First-principles data

hexagonal LaAu₂ (#191), non-spin-polarized
functional: r2SCAN
crystal density: 12.14 g/cc
crystal binding energy relative to isolated atoms: 4.48 eV/atom
Fermi-level density of states: 0.723 per eV per atom

tetragonal strontium disilicide (#131)
functional: r2SCAN
average volume per atom: 23.0 Å³/atom
lab value: SrSi2 (P4132): volume 23.26 Å³/atom (diffraction)

KHS (P21/m)
functional: r²SCAN+rVV10
heat of formation: -0.92 eV/atom
lab value: KHS (R-3m): formation enthalpy -64.5 kcal/mol, or -0.932 eV/atom

normal spinel magnesium gallate, neutral antisite Mg on the Ga sublattice, 28 atoms/cell
functional: PBE
remark: doubtful
net spin magnetic moment per cell: 0.996 μB

TiSSe (P3m1), sheet, 2 layers
functional: PBE+D3(BJ)
cleavage energy: 0.56 J/m^2

Pb2(BF4)F3 (Cm)
functional: r²SCAN+rVV10
crystal density: 6.35 g/cc
formation energy with respect to competing phases: 13 meV per atom
crystal binding energy relative to isolated atoms: 4.68 eV/atom

hexagonal RaBa₂Cl₆ (#189)
functional: r²SCAN+rVV10
net magnetic moment μ: 0.00 μB/atom

MnPtBe (P-62m)
functional: r2SCAN
average volume per atom: 12.8 Å³/atom

CaCu5-type YCu₅
functional: r2SCAN
ω_max(Γ) without LO-TO splitting: 269 cm^-1
min. optical phonon freq.: 50 cm^-1
vibrational frequency of yttrium moving in phase with its own copies: 117 cm^-1

B1 rubidium iodide, at p = 1 GPa
functional: PBEsol
elastic stiffness constant C44: 2.14 GPa
Hill-averaged Poisson ratio: 0.335
lab value: RbI (Fm-3m) at ambient pressure: C44 2.79 GPa (300 K); RbI (rock salt, Fm-3m) at ambient pressure: Poisson's ratio 0.298 (300 K, Hill average of measured single-crystal constants, ultrasonic pulse)

triclinic AgFe₂O₄ (#2), double counting: following, kelvin: 600
functional: PBEsol+DMFT at 600 K
share of the density of states projected onto magnetic ions at the poorer gap edge in dynamical mean-field theory (0 if there is no gap or a wide band sets it): 19 %

rock-salt barium selenide (#225)
functional: PBEsol
m_h* (harmonic average over directions): 0.440 m_0
Hill-averaged shear modulus G_H: 23.15 GPa
isotropic Young's modulus in the Voigt–Reuss–Hill (VRH) scheme: 58.29 GPa
elastic stiffness constant C11: 94.57 GPa
elastic stiffness constant C12: 13.16 GPa

(101̄1)-oriented rhombohedral CdAl₄ surface (#166), 10.0 Å thick film
functional: PBE
density of states within about 0.2 eV of the Fermi energy: 0.440 states/eV per atom

rhombohedral Tl₂In₂Te₃ (#166)
functional: r2SCAN
crystal density: 6.47 g/cc
formation energy with respect to competing phases: 25 meV per atom
crystal binding energy relative to isolated atoms: 2.66 eV/atom
Fermi-level density of states: 0.04 per eV per atom

NdZr2Mn6Si6 (I4/mmm)
functional: r2SCAN
average volume per atom: 15.2 Å³/atom

tetragonal Cu₂HgSnTe₄ (#121)
functional: HSE06
average volume per atom: 30.4 Å³/atom

hexagonal ScPdSn (#190)
functional: PBEsol, Reuss's bound at 300 K
Reuss-averaged bulk modulus at room temperature (PBEsol): 108.9 GPa

orthorhombic ThMoB₄ (#65)
functional: r2SCAN
average volume per atom: 11.4 Å³/atom
lab value: volume 11.35 Å³/atom (diffraction)

tetragonal BaIn₃Sn (#107)
functional: r2SCAN
heat of formation: -0.47 eV/atom

cubic AgZnP (#216)
functional: HSE06
average volume per atom: 17.9 Å³/atom

rutile-type iridium oxide, under biaxial strain of -1.2% in the (001) plane
functional: SevenNet-0 (machine-learned potential)
elastic strain energy: 2.213 meV per atom
average in-plane normal stress (+ tensile, − compressive): -2.703 GPa

tetragonal ThAsSe (#129)
functional: r2SCAN
crystal density: 8.74 g/cc
formation energy with respect to competing phases: 13 meV per atom
crystal binding energy relative to isolated atoms: 5.42 eV/atom
Fermi-level density of states: 0.32 per eV per atom

tetragonal lead titanate (#99), ε_biax = +2.25% in the (001) plane, all other strains zero
functional: PBEsol
softest optical mode frequency at q = 0 (negative if unstable): 80.25 cm^-1

KNaTeS2 (Pmn21)
functional: r2SCAN
average volume per atom: 27.7 Å³/atom

wurtzite zinc oxide (#186)
functional: GW (G0W0 from PBE)
calculated band gap E_g: 1.86 eV
lab value: band gap 3.37 eV (wurtzite)

tetragonal TiW₂Al (#123)
functional: PET-OMAD-S (machine-learned potential)
softest optical mode frequency at q = 0 (negative if unstable): 116.5 cm^-1

tetragonal Ba₅AuBi₂ (#140)
functional: PBE
average volume per atom: 42.7 Å³/atom

tetragonal TiSi₂C₃ (#119), under biaxial strain of +0.5% in the (001) plane
functional: PBEsol
out-of-plane strain normal to (001): -0.430 %

tetragonal BaCdBiAs (#139)
functional: r²SCAN+rVV10
hyperbolic bandwidth: 1.25 eV
chroma √(a*² + b*²): 10
L*: 61
a*: 2
b* (yellowness/blueness): -10
minimum principal-axis plasma energy ħω_p,min: 0.43 eV

tetragonal ordered Hf₀.₅Zr₀.₅WN₂ (#119), at the lattice parameters of HfZrTi₂N₄
functional: r2SCAN
density of states within about 0.2 eV of the Fermi energy: 0.495 states/eV per atom

ZrPtGe (F-43m), -2% uniaxial strain along [110]
functional: HSE06@PBE
calculated band gap E_g: 1.27 eV

Ga3PAsSb (Imm2)
functional: PET-OMAD-S+D3(BJ) (machine-learned potential)
softest optical mode frequency at q = 0 (negative if unstable): 56.67 cm^-1